DFT results

Crystal; Symmetry; System; Theory; Remark; Result; lab value
SbSO; I4/mmm, no. 139; -2% strain applied along the [110] axis; PET-MAD-S 1.6 (machine-learned potential); -; frequency of the lowest Γ-point optical mode (negative values denote imaginary frequencies) -51.89 cm-1; -
Ca₃Ir₂Si₄; C2/m, no. 12; -; DFT (r2SCAN); -; "density of states at the Fermi energy including spin-orbit interaction 0.43 per eV per atom; cohesive energy per atom with spin-orbit coupling (SOC) 4.94 eV/atom"; -
CsUO2(NO3)3; R-3c; -; DFT (r2SCAN); -; V/N 17 Å³/atom; -
NaCl-type gallium mononitride; -; -; DFT (PBEsol); -; ΔE_f -0.2 eV/atom; GaN (P63mc): formation enthalpy -130 kJ/mol, or -0.67 eV per atom (a quantity whose measured values have been debated)
NbSn3S8; P2/m; sheet, 1 layer; HSE06+D3(BJ); doubtful: it includes the strain energy of another functional's geometry; ΔE_f -0.6 eV/atom; -
NdZn₄; Cmcm, no. 63; -; DFT (r2SCAN); 4f levels left out; computed band gap 0.0 eV; -
CuAl₂/Si (100) Schottky junction; -; -; DFT (r2SCAN); -; interface energy 1.04 J m-2; -
zinc-blende InP; F-43m; Ru on In's site; r2SCAN+rVV10 with HSE06 band edges; -; "number of unpaired electrons (q = +1) 0.00; number of unpaired electrons (q = 0) 1; number of unpaired electrons (q = -1) 0.00"; -
Ca₂Pd₃Ag; P6₃/mmc, no. 194; -; DFT (r2SCAN); -; computed band gap 0.0 eV; -
Zn₅Cd₃S₂Se₄Te₂; Cm, no. 8; -; vdW-DF3-opt1; doubtful: the gap is so narrow that the bands may be inverted; electron effective mass m* 0.06 m_e; -
KHBr₂; R-3m, no. 166; -; DFT (PBEsol); -; "frequency of the lowest Γ-point optical mode (negative values denote imaginary frequencies) 53.66 cm-1; relative permittivity ε_r (electronic contribution, averaged over directions) 2.404; directionally averaged long-wavelength refractive index 1.551; optical anisotropy Δn (n_e − n_o) 0.267"; -
LiEu₂(CN₂)I₃; Fd-3m, no. 227; -; DFT (r2SCAN); -; "computed minimum direct energy gap 1.27 eV; computed energy gap including spin-orbit interaction 0.96 eV"; -